Calculated properties

[r²SCAN] Sn2RhCr [Amm2]: density = 8.45 g/cm³, energy above competing phases = 42 meV/atom, cohesive energy = 4.13 eV/atom, states at Fermi level = 0.36 per eV per atom
[r²SCAN] AuPd6V [P4/mmm]: states at the Fermi level per eV per atom of its element (V 3d) = 1.53, states at the Fermi level per eV per atom of its element (Pd 4d) = 0.90, states at the Fermi level per eV per atom of its element (Au 5d) = 0.32
[a dielectric-dependent hybrid + SOC] β-(AlxGa1−x)2O3 (x = 0.375)–β-(AlxGa1−x)2O3 (x = 0.125) heterointerface on a (−201) β-Ga2O3 substrate (remark: this method failed a lab check: barrier for holes): hole barrier from the first layer into the second = -0.0825 eV
[HSE] In2AsP [P-4m2]: calculated band gap = 0.9 eV
[r²SCAN] ReGd2B6 [Pbam]: site moments (Re) = -0.16 μB
[r2SCAN+U] 6H-Ru2FeBa3O9: nearest neighbours (Ru–O) = 1.94 Å, nearest neighbours (Fe–O) = 2.04 Å, nearest neighbours (Ba–O) = 2.87 Å
[PBE0] monoclinic hafnia: formation energy = -3.7 eV/atom [experimental value: formation enthalpy = -1145 kJ/mol (298 K, Barin thermochemical tables)]
[HSE] Na4Tm3ScTe8 [R-3m] (remark: 4f levels left out): calculated band gap = 1.7 eV
[r2SCAN + SOC] Sb3AsS6 [Pmc21] (remark: The undoped crystal's own electrons and holes change the coefficient by 10 μV/K or more up to 10¹⁸ per cm³ at 900 K, and the second set's often at heavier doping and lower temperature too. Those values hang on the gap, and on giving electrons and holes the same relaxation time. r2SCAN usually makes a gap too narrow. HSE06 gives these bands a gap of 1.42 eV): undoped Seebeck coefficient (600 K) = -532 μV/K, undoped Seebeck coefficient (900 K) = -371 μV/K
[HSE06 on a learned potential's paths] copper thiophosphate [Pmn21], Cu vacancy diffusion, ion charge: 1, path: the easiest: migration barrier = 0.73 eV
[HSE06 + SOC] Sc4In2O9 [P-3c1], holes: Seebeck coefficient at 600 K (doping 1e+18 per cm³) = 810 μV/K, Seebeck coefficient at 600 K (doping 1e+19 per cm³) = 612 μV/K, Seebeck coefficient at 600 K (doping 1e+20 per cm³) = 414 μV/K, Seebeck coefficient at 600 K (doping 1e+21 per cm³) = 219 μV/K
[r²SCAN] lanthanum yttrium oxide [Ibca], Y(3d) photoemission peak, reference: yttrium, in space group 194: binding energy from the valence band top = 154.85 eV, binding energy shift = -0.95 eV, initial state part of the shift = -3.30 eV, screening part of the shift = 2.34 eV